compound  space group  functional  softest optical mode frequency at q = 0 (negative if unstable) [cm^-1]  mean high-frequency relative permittivity  linear CTE α_avg (300 K) [×10⁻⁶ K⁻¹]  Grüneisen constant γ at 300 K  CP(T = 300 K) [J/(mol K)]  absolute entropy at 298.15 K [J/(mol K)]  experiment
InAl4N5  Imm2  GGA-PBEsol  122.5  5.201  3.197  0.750  162.8  130.2  Al0.8In0.2N (alloy, P63mc): electronic permittivity 4.8 (film, along c, 300 K, spectroscopic ellipsometry)